Computed values

Calculations on Zr4CoPt (space group P4/mcc) with GGA-PBEsol yield a near-Fermi-level density of states (DOS, window half-width ≈ 0.4 eV) of 1.157 states/eV per atom, an arithmetic mean of the Voigt and Reuss shear moduli of 33.65 GPa, a Young's modulus E in the Hill approximation of 93.52 GPa, an elastic stiffness constant C11 of 194.0 GPa, an elastic stiffness constant C12 of 150.3 GPa and an elastic stiffness constant C13 of 91.52 GPa.
With r2SCAN meta-GGA, we obtain for MnLaOSe₂ (space group C2/m) a principal component of the electric field gradient at the lanthanum site of 9.61 ×10²¹ V/m², an electric field gradient asymmetry η at the lanthanum nucleus of 0.17, a magnitude of CQ(La) of 47.9 MHz, a highest pure quadrupole resonance frequency of lanthanum of 10.2 MHz, a principal component of the electric field gradient at the oxygen site of 4.13 ×10²¹ V/m² and an electric field gradient asymmetry η at the oxygen nucleus of 0.12.
With r2SCAN meta-GGA, we obtain for Zn₂NBr (space group Pna2₁) an electron effective mass along b of 0.24 m_e, an effective mass of electrons along the crystallographic c axis of 0.24 m_e and an electron m* (∥ a) of 0.26 m_e.
Calculations on K2PbO3 (space group Cmc21) with r2SCAN meta-GGA (remark: signs depend on the cell's orientation) yield a piezoelectric matrix element e15 (stress-charge form) of 0.30 C/m2, a piezoelectric matrix element e24 (stress-charge form) of -0.29 C/m2, a piezoelectric matrix element e31 (stress-charge form) of 0.35 C/m2, a piezoelectric matrix element e32 (stress-charge form) of -0.48 C/m2 and a piezoelectric matrix element e33 (stress-charge form) of 0.27 C/m2.
Calculations on CoMnCrSi (space group F4̄3m) with r2SCAN meta-GGA yield a log-log slope of magnetic moment versus volume of 1.57 and a K of 145 GPa.
With r2SCAN meta-GGA, we obtain for a (101̄0) slab of IrMn₃ (space group P6₃/mmc) a work function Φ of 4.27 eV.
With r2SCAN meta-GGA, we obtain for PdCuSe (space group C2/m) an imaginary part of the interband dielectric function at 0.5 eV of 55, an imaginary part of the interband dielectric function at 0.75 eV of 27, an imaginary part of the interband dielectric function at 1 eV of 20, an imaginary part of the interband dielectric function at 1.25 eV of 18, an imaginary part of the interband dielectric function at 1.5 eV of 15 and an imaginary part of the interband dielectric function at 2 eV of 11.
Calculations on Fr2Pb3O6 (space group C2/m) with r2SCAN meta-GGA yield a volume per atom of 20.9 Å^3/atom.
With r²SCAN+U, we obtain for Li2TiO3 (space group Imm2) a formation enthalpy of -2.86 eV per atom. Measurements on Li2TiO3 (C2/c) find a formation enthalpy of -1671 kJ/mol (298.15 K, National Bureau of Standards selected value).
Calculations on GaCu₃Hf₂ (space group Fmmm) with GGA-PBEsol yield a near-Fermi-level density of states (DOS, window half-width ≈ 0.4 eV) of 0.650 states/eV per atom.
Calculations on LiSrN (space group P42/mmc) with HSE06 hybrid DFT yield a calculated E_gap of 1.14 eV.
Calculations on Al₃ZnCa₄ (space group Pmm2) with r2SCAN meta-GGA yield a bulk modulus K of 32 GPa.
Calculations on FrNO₂ (space group P3₁21) with r2SCAN meta-GGA yield a N 2p PDOS per atom integrated over occupied states of 2.6, a DOS-weighted average of E − E_VBM over occupied N 2p states of -6.06 eV, an O 2p PDOS per atom integrated over occupied states of 4.5 and a DOS-weighted average of E − E_VBM over occupied O 2p states of -3.83 eV.
With r²SCAN+rVV10 shifted to the HSE06 gap, we obtain for Tl3As2Br9 (space group Cm) a calculated absorption onset relative to the band gap of 0.08 eV, a direct absorption onset at α = 10 μm⁻¹ of 2.91 eV, an absorption coefficient at 589 nm from direct transitions of 0.00 per μm and a limiting efficiency of a 0.5-micrometre-thick solar cell based on the direct absorption spectrum of 10.3 %.
Calculations on ZnAuHf (space group P6₃/mmc) with r2SCAN meta-GGA yield an electric field gradient asymmetry η at the hafnium nucleus of 0.00, a principal component of the electric field gradient at the zinc site of 7.73 ×10²¹ V/m² and an electric field gradient asymmetry η at the zinc nucleus of 0.00.
With r²SCAN+rVV10, we obtain for GdO₂H₂I (space group P2₁/m) a magnitude of CQ(I) of 277 MHz and a highest pure quadrupole resonance frequency of iodine of 79.9 MHz.
With r2SCAN meta-GGA, we obtain for the (10-10) surface of TiMn2 (space group P63/mmc) a surface energy per unit area of 1.99 J m-2.
With HSE06 hybrid DFT, we obtain for NaCl-type NpTe a volume per atom of 30.3 Å^3/atom.
Calculations on the Liᵢ defect in wolframite-type TaGaO₄ (space group P2/c) with r²SCAN, against HSE06's band edges yield a donor ionization energy of 0.48 eV and a min(ET − EV, EC − ET) for the deepest defect level of 0.48 eV.
Calculations on hole transport in chalcopyrite GaSb₀.₅As₀.₅ with r²SCAN+SOC (remark: The undoped crystal's own electrons and holes change the coefficient by 10 μV/K or more up to 10¹⁸ per cm³ at 900 K, and the second set's often at heavier doping and lower temperature too. Those values hang on the gap, and on giving electrons and holes the same relaxation time. r2SCAN usually makes a gap too narrow. HSE06 gives these bands a gap of 0.97 eV) yield a peak relaxation-time-normalized power factor at room temperature with S at least 100 μV K⁻¹ in absolute value of 4.8 ×10¹⁰ W/(m K² s), a peak relaxation-time-normalized power factor at 600 K with S at least 100 μV K⁻¹ in absolute value of 18 ×10¹⁰ W/(m K² s) and a peak relaxation-time-normalized power factor at 900 K with S at least 100 μV K⁻¹ in absolute value of 42 ×10¹⁰ W/(m K² s).
With r²SCAN with HSE06 band edges, we obtain for the Va_P defect in PdP₂ (space group C2/c) (remark: further charges may be stable) an unpaired-electron count n_unp at a net charge of 0 of 1 and an unpaired-electron count n_unp at a net charge of -1 of 0.00.
With r2SCAN meta-GGA, we obtain for Fe₃NbTa₂ (space group P4/mmm) an absorption cross section per unit volume of a small sphere in water from 400 to 700 nm of 11 μm²/μm³ and an absorption cross section per unit volume of a small sphere in water from 700 to 1350 nm of 4.6 μm²/μm³.
Calculations on the N_O defect in tetragonal perovskite SnSrO₃ (site 4a at 0 0 0.25, in the growth that favours it most) with r²SCAN with HSE06 band edges yield a formation energy at the VBM for charge state +3 of -0.34 eV, a formation energy at the VBM for charge state +2 of 0.57 eV, a formation energy at the VBM for charge state +1 of 1.64 eV, a formation energy at the VBM for charge state 0 of 3.00 eV and a formation energy at the VBM for charge state -1 of 5.31 eV.
With r2SCAN meta-GGA, we obtain for Ti₂B₂C (space group P6₃/mmc) a phonon-limited resistivity at room temperature along the most conductive direction (r2SCAN) of 7.29 μΩ·cm, a resistivity ratio of the least conductive to the most conductive direction at the r2SCAN level of 1.34, a r2SCAN electron-phonon resistivity at 77 K in the Ziman approximation of 0.24 μΩ·cm, a r2SCAN phonon-limited TCR at room temperature of 0.553 % per K, an electron transport lifetime τtr at room temperature (Drude model, r2SCAN) of 50.6 fs and a Drude plasma frequency calculated with r2SCAN of 3.32 eV.
Calculations on Al₄InZn₃La₂ (space group P4̄m2) with r2SCAN meta-GGA yield an average QTAIM atomic volume of La of 23.6 Å^3, an average QTAIM atomic volume of Zn of 23.4 Å^3, an average QTAIM atomic volume of In of 27.5 Å^3 and an average QTAIM atomic volume of Al of 15.6 Å^3.
Calculations on Lu₃LaS₆ (space group P2₁/m) with r2SCAN meta-GGA yield a ΔE_hull of 0.0 meV per atom, an atomisation energy per atom of 5.85 eV per atom and a ρ_calc of 6.20 g cm⁻³.
With r2SCAN meta-GGA, we obtain for Y8CoZn2 (space group C2/m) (remark: metallic, and in good metals electrons carry most of the heat) a K/G of 2.18, a longitudinal sound velocity of 4.00 km/s, a sound velocity vT (shear mode) of 2.14 km/s, an average sound velocity of 2.39 km/s, a T_Debye of 238 K and a glass limit of κ_lat of 0.52 W/(m·K).
With r²SCAN+rVV10, we obtain for Hg₃GeTe₂F₆ (space group P3̄m1) a ΔE_hull of 47 meV per atom, an atomisation energy per atom of 3.05 eV per atom, a ρ_calc of 7.32 g cm⁻³ and a heat of formation with spin-orbit effects included of -1.667 eV per atom.
With r²SCAN+rVV10, we obtain for RhY₂Te (space group R3m) a density of states at the Fermi level of 0.61 per eV per atom.
Calculations on AgLa₂P₂O (space group C2/m) with r2SCAN meta-GGA (remark: without LO-TO splitting) yield a highest optical phonon frequency at Γ of 449 1/cm.
With r2SCAN meta-GGA, we obtain for CuYGe (space group P6₃/mmc) an electrical resistivity at 300 K of 49.0 μΩ·cm.
With r2SCAN meta-GGA, we obtain for a (001) slab of stannite SnFeCu₂S₄ (outermost layer half a layer of Cu, subsurface 2 S) an offset of the empty surface band minimum below the bulk CBM of 0.12 eV and a directionally averaged tensile surface stress of -0.1 N/m.